DFT results

HSE06 run on rock-salt lead(II) selenide (Fm-3m) finished: theoretical direct band gap = 0.79 eV [observed: smallest direct gap = 0.29 eV (rocksalt, 300 K)]
HSE06 run on Cu2B2SeS3 (C2) finished: theoretical direct band gap = 2.57 eV, theoretical band gap in the presence of spin-orbit coupling = 2.57 eV
HSE06 run on Ge2BrF4 (C2) finished: theoretical direct band gap = 4.56 eV, theoretical band gap in the presence of spin-orbit coupling = 4.42 eV
HSE06 run on orthorhombic Sr2ScGaO5 finished: theoretical direct band gap = 4.53 eV
PBE0 run on α-vanadia (Pmmn) finished: theoretical direct band gap = 4.84 eV [observed: smallest direct gap = 2.3 eV (powder, diffuse reflectance)]
HSE06 run on silicon dioxide (SiO2) (Ibam) finished: theoretical direct band gap = 7.82 eV, theoretical band gap in the presence of spin-orbit coupling = 7.62 eV [observed: SiO2 (P42/mnm): optical gap = 8.75 eV (single crystal, 290 K, optical absorption threshold); SiO2 (amorphous, fused silica): band gap = 8.9 eV]
r2SCAN+rVV10 run on Ge2WO5 (Cc) finished: theoretical direct band gap = 2.26 eV
HSE06 run on Sr2LuSbO6 (R-3) finished: theoretical direct band gap = 5.71 eV, theoretical band gap in the presence of spin-orbit coupling = 5.53 eV, theoretical direct band gap with SOC = 5.72 eV
HSE06 run on Ca2AgCuO4 (Cmce) finished: theoretical direct band gap = 1.01 eV, theoretical band gap in the presence of spin-orbit coupling = 0.91 eV
HSE06 run on Ba4VN4 (P-1) finished: theoretical direct band gap = 0.52 eV
HSE06 run on sodalite-type C4A3 finished: theoretical direct band gap = 5.58 eV, theoretical band gap in the presence of spin-orbit coupling = 5.55 eV
r2SCAN+rVV10 run on CsK2PdO2 (Pnnm) finished: theoretical direct band gap = 0.38 eV
r2SCAN+rVV10 run on C8H12ClN3O3S (P2_1) finished: theoretical direct band gap = 3.15 eV
HSE06 run on GaGe2SbTe6 (P-31c) finished: theoretical direct band gap = 1.17 eV
HSE06 run on kesterite Cu2ZnGeS4 (I-4) finished: theoretical direct band gap = 1.91 eV [observed: band gap = 2.25 eV (single crystal, spectroscopic ellipsometry at room temperature)]
HSE06 run on KBiBeF6 (P2_1/m) finished: theoretical direct band gap = 7.04 eV, theoretical band gap in the presence of spin-orbit coupling = 5.88 eV, theoretical direct band gap with SOC = 5.94 eV
HSE06 run on HfZrSe3S (P3m1) finished: theoretical direct band gap = 1.86 eV, theoretical band gap in the presence of spin-orbit coupling = 0.88 eV, density ρ = 5.39 g/cc, energy relative to competing phases = 3 meV atom⁻¹
HSE06 run on C14H12O5 (P-1) finished: theoretical direct band gap = 3.61 eV, theoretical band gap in the presence of spin-orbit coupling = 3.56 eV
HSE06 run on MnV3O8 (Cm) finished: theoretical direct band gap = 1.52 eV
HSE06 run on Ba3(BO3)As (P6_3/mmc) finished: theoretical direct band gap = 2.46 eV
MS2 run on lanthanum copper oxysulfide (LaCuOS) (P4/nmm) finished: theoretical direct band gap = 1.84 eV [observed: band gap = 3.14 eV (tetragonal, direct)]
HSE06 run on Tl3Ho3US8 (R-3m) (remark: 4f levels left out) finished: theoretical direct band gap = 2.38 eV
HSE06 run on Ca2BiFeO6 (C2/m) finished: theoretical direct band gap = 2.34 eV, theoretical band gap in the presence of spin-orbit coupling = 2.14 eV
HSE06 run on Fr2SbF8 (C2/m) finished: theoretical direct band gap = 4.22 eV, theoretical band gap in the presence of spin-orbit coupling = 4.20 eV